We ran DFT-PBEsol on ordered AlP0.75As0.25 (R3m) and found that its lowest optical phonon at the zone centre (negative if imaginary) is 67.26 cm⁻¹, its mean electronic relative permittivity is 8.606, its mean linear thermal expansion coefficient at 300 K is 3.333 10⁻⁶/K, its mean Grüneisen parameter at 300 K is 0.500, its heat capacity at constant pressure at 300 K is 42.12 J/(mol K) and its entropy at 298.15 K is 45.18 J/(mol K). Experiment gives AlTi2C (P63/mmc) a heat capacity of 78 J/(mol K) (ceramic, 298 K). We ran a learned potential, harmonic, at constant volume, on a structure that the potential relaxed and DFT didn't on AlTi2C MAX phase (P63/mmc) and found that its harmonic heat capacity at 298 K by a learned potential is 77.2 J/(mol K). We ran PBEsol, quasi-harmonic to first order, at constant pressure on ZnRhRuV (P4/nmm) and found that its heat capacity at constant pressure at 300 K by PBEsol is 94.8 J/(mol K). In the lab, MnS (Fm-3m) shows a heat capacity of 50 J/(mol K) (298.15 K, evaluated table of thermochemical data). When α-MnS (Fm-3m) is calculated with r2SCAN, quasi-harmonic to first order, at constant pressure, the heat capacity at constant pressure at 300 K by r2SCAN is 47.8 J/(mol K).